First-principles data

[DFT (r2SCAN)] LiCo5Al6 (Cmmm): avg. Bader vol. (Li) = 2.8 Å3, avg. Bader vol. (Co) = 19.7 Å3, avg. Bader vol. (Al) = 6.4 Å3
[DFT (r2SCAN)] InPa(BO3)2 (C2/c): hole mass 4° off [10−1] = 1.6 m₀, hole mass along the b-axis = 1.7 m₀, hole mass 8° off [101] = 3.2 m₀
[DFT (r2SCAN)] Y2RhZn2 (C2/c): Y 4d PDOS at E_F (states/eV/Y atom) = 1.09, Rh 4d PDOS at E_F (states/eV/Rh atom) = 0.50, Zn 3d PDOS at E_F (states/eV/Zn atom) = 0.012
[r2SCAN + SOC] Y2Se3 (Fddd), holes: thermoelectric power at 600 K and a carrier density of 1e+18 cm⁻³ = 589 μV/K, thermoelectric power at 600 K and a carrier density of 1e+19 cm⁻³ = 391 μV/K, thermoelectric power at 600 K and a carrier density of 1e+20 cm⁻³ = 202 μV/K, thermoelectric power at 600 K and a carrier density of 1e+21 cm⁻³ = 61 μV/K
[DFT (r2SCAN)] CdBeS2 (I-42d), at 300 K: size of cubic forces relative to harmonic forces in per cent for classical thermal motion = 19, percentage contribution of four-phonon processes to the scattering of heat-carrying phonons = 9, tunnelling contribution as a percentage of thermal conductivity = 1
[r2SCAN+U] MgNi4O8 (R-3m): effective mass of electrons in the (001) plane = 1.4 m₀, effective electron mass in the c direction = 1.6 m₀
[DFT (r2SCAN)] TiPt2Zn (I4/mmm): R at λ = 450 nm = 51 %, R at λ = 550 nm = 56 %, R at λ = 633 nm = 54 %, R at λ = 650 nm = 53 %
[r2SCAN + SOC] CsCu2ICl2 (P2_1/m), holes: thermoelectric power at 600 K and a carrier density of 1e+18 cm⁻³ = 732 μV/K, thermoelectric power at 600 K and a carrier density of 1e+19 cm⁻³ = 534 μV/K, thermoelectric power at 600 K and a carrier density of 1e+20 cm⁻³ = 336 μV/K, thermoelectric power at 600 K and a carrier density of 1e+21 cm⁻³ = 143 μV/K
[N12] SrPdNiZn(11-20) slab (R3m), 8.5 Å film (remark: doubtful: it includes the strain energy of another functional's geometry): surface energy σ = 1.02 J m-2
[r2SCAN + SOC] Cd6GeO8 (Fm-3m): valence-band spin-orbit splitting Δ_SO = 0.018 eV, hole-band spin splitting = 0.00 meV, spin-splitting parameter α of the valence band = 0.00 eV Å, spin-orbit-induced spin splitting in the conduction band = 0.00 meV, spin-splitting coefficient α_CB = 0.00 eV Å
[DFT (r2SCAN)] NbNiCuZn (F-43m): Zn 3d orbital occupancy per atom = 9.9, mean energy of the filled zinc 3d states measured from the Fermi level = -7.23 eV
[DFT (r2SCAN)] ordered In0.5Al0.5P0.5Sb0.5(0 1 0) slab (P2_1/m), 9.9 Å film: surface energy σ = 0.38 J m-2
[r2SCAN+rVV10] ordered Ba3SbI1.5Cl0.5 (C2/m): NN Ba–Cl separation = 3.27 Å, NN Ba–Sb separation = 3.30 Å, NN Ba–I separation = 3.57 Å
[r2SCAN+rVV10] Ba3SrCa2S6 (C2/m): average net Bader charge per Ba atom = 1.44 e, average net Bader charge per Sr atom = 1.52 e, average net Bader charge per Ca atom = 1.54 e, average net Bader charge per S atom = -1.49 e
[derived from first-order quasi-harmonic phonons in HSE06 (with r2SCAN's k-mesh correction)] Zn3BeSi2O8 (R3): thermoelastic relaxation strength at 300 K (HSE06) = 0.73 parts per thousand
[r2SCAN+rVV10] C8H6Br3NO (Pca2_1): V/N = 13.9 Å^3/atom
[hybrid DFT (HSE06)] Sr2CuNpS5 (Cmc2_1): computed direct band gap = 0.79 eV
[DFT (r2SCAN)] galena (lead sulfide): V/N = 26.7 Å^3/atom; vs experiment: volume 25.91 Å³/atom (150 K, diffraction)
[DFT (r2SCAN)] Ta2NbRu3 (Pmma): DOS at E_F = 0.51 per eV per atom
[DFT (r2SCAN)] V5Ga (Cmmm): largest sphere-integrated spin magnetic moment = 1.36 Bohr magnetons
[HSEsol] KScSiS4 (C2/m): V/N = 24.1 Å^3/atom
[DFT (r2SCAN)] Zn2Sb (C2/m) (remark: elastically unstable): C11 = 106 GPa, C12 = 46.4 GPa, C13 = 31.7 GPa, C22 = 79.2 GPa, C23 = 40.7 GPa, C33 = 110 GPa
[r2SCAN+rVV10] VMoTe4 (Cm): ρλ along the worst axis = 117 ×10⁻¹⁶ Ω m²
[DFT (r2SCAN)] Ba4AlNbO8 (P2_1/c): V/N = 16.5 Å^3/atom
[r2SCAN+U] Ba2HfVO6 (I4/mmm): effective mass of electrons in the (001) plane = 1.4 m₀, effective electron mass in the c direction = 0.65 m₀
[r2SCAN+rVV10] Sc2Se5O13 (P-1): valence-band density-of-states effective mass = 3.2 m₀, valence-band effective DOS at 300 K = 1.4e+20 per cm³, splitting of the top two valence bands = 0.15 eV
[r2SCAN+rVV10] NaAg2InCl6 (R3): energy above the ground-state hull = 12 meV atom⁻¹, cohesive energy (E_coh) = 3.07 eV per atom, mass density = 3.97 g/cm^3
[DFT (r2SCAN)] SrSn2F11 (Cmmm): density of states effective mass for electrons = 20 m₀, CB effective density of states at 300 K = 2.3e+21 per cm³, separation between the lowest conduction band and the next one of the same spin = 3.08 eV, energy of the opposite-spin conduction band minimum above the CBM = 3.09 eV, hole effective mass m_h* = 3.8 m₀, valence-band density-of-states effective mass = 5.2 m₀
[r2SCAN+U] NH4FeBP2O8(OH) (P2_1/c): magnetic moment = 0.00 Bohr magnetons per atom
[r2SCAN+rVV10] Sc2ZrNiAu2Al3 (Amm2), (010) surface, 12.5 Å film: surface energy σ = 1.95 J m-2
[r2SCAN+U] La5W2O12 (C2/m): V/N = 15.4 Å^3/atom
[HSE06 + SOC] BiTeSe (C2/m): S (undoped, highest-σ direction, 300 K) = 482 μV/K, S (undoped, highest-σ direction, 600 K) = 253 μV/K, S (undoped, highest-σ direction, 900 K) = 90 μV/K, intrinsic Seebeck coefficient along the second most conductive axis at 300 K = -251 μV/K, intrinsic Seebeck coefficient along the second most conductive axis at 600 K = -72 μV/K, intrinsic Seebeck coefficient along the second most conductive axis at 900 K = 15 μV/K